DFT results

SrCaAu2As2 (Imm2) by SevenNet-l3i5 (machine-learned potential) -> enthalpy of formation -0.90 eV per atom
Bi2Hf24Zr11Ge11O96 (Imm2) by r²SCAN -> enthalpy of formation -3.21 eV per atom
Cu3CaTe4 (P-43m) by r²SCAN -> enthalpy of formation -0.22 eV per atom
Pt2CuGa (Pmmm) by WC -> enthalpy of formation -0.43 eV per atom
Ba2ZnSnSe5 (Cmc21) by r2SCAN+rVV10 -> enthalpy of formation -1.39 eV per atom
Tl4TiRu3O14 (R-3m) by r²SCAN -> enthalpy of formation -1.31 eV per atom
HfMo2 (Fd-3m) by PBE+D3 -> enthalpy of formation -0.14 eV per atom; vs expt.: formation enthalpy -19.2 kJ/mol (powder, high-temperature direct synthesis calorimetry)
PtCoCu2Al6 (P3m1) by GAM -> enthalpy of formation -0.12 eV per atom
Bi2TeSI2 (Pm) by r2SCAN+rVV10 -> enthalpy of formation -0.43 eV per atom
Ca4Ru3SbO14 (R-3m) by r²SCAN -> enthalpy of formation -2.05 eV per atom
Li6AsP (P-6m2) by r2SCAN+SOC -> enthalpy of formation -0.81 eV per atom
Cu2CdSiS4 (Pmn21) by BEEF-vdW -> enthalpy of formation -0.53 eV per atom
Pb6Sn4Se4TeS5 (Pm) by GGA-PBEsol -> enthalpy of formation -0.48 eV per atom
CuAuSb2 (Amm2) by r²SCAN -> enthalpy of formation 0.04 eV per atom
CaNiGe (P4/nmm) by HSE -> enthalpy of formation -0.52 eV per atom
ZrRuFeSn (P-43m) by OFR2 (remark: doubtful: it includes the strain energy of another functional's geometry) -> enthalpy of formation -0.39 eV per atom
AlSbO3 (R3m) by HSE -> enthalpy of formation -2.08 eV per atom
CsEu(BH4)3 (P21212) by r²SCAN -> enthalpy of formation -0.45 eV per atom
CaLa3Pt2Si2 (Cm) by PET-MAD-S 1.6 (machine-learned potential) -> enthalpy of formation -0.99 eV per atom
Ti3Ir3Al2 (P4/mmm) by GGA-PBEsol -> enthalpy of formation -0.78 eV per atom
Tl5In2GaSe8 (P-42m) by r2SCAN+rVV10 -> enthalpy of formation -0.59 eV per atom
Ag2HfTiO5 (P1) by r²SCAN -> enthalpy of formation -2.39 eV per atom
Ba4Sb2Sn2AsP (P-1), superlattice period 2 + 2 by optPBE-vdW -> enthalpy of formation -0.88 eV per atom
Ba2AlBiO6 (Fm-3m) by WC -> enthalpy of formation -2.36 eV per atom
Ta2Co3 (Fdd2) by r²SCAN -> enthalpy of formation -0.05 eV per atom
HfTiAg4Al2 (P-6m2) by PET-OMat-S (machine-learned potential) -> enthalpy of formation -0.04 eV per atom
TaON (P21/c) by r²SCAN -> enthalpy of formation -2.12 eV per atom
Ba2Cu2Te2S (C2/m) by r2SCAN+rVV10 -> enthalpy of formation -1.31 eV per atom
Ti5IrPd4 (P4/mmm) by r²SCAN -> enthalpy of formation -0.63 eV per atom
TiIrO4 (Pmn21) by HSE (remark: doubtful: it includes the strain energy of another functional's geometry) -> enthalpy of formation -1.93 eV per atom
ScTiCu2 (Pmma) by GGA-PBEsol -> enthalpy of formation -0.15 eV per atom
KLiNpCl5 (C2/c) by r2SCAN+rVV10 -> enthalpy of formation -2.31 eV per atom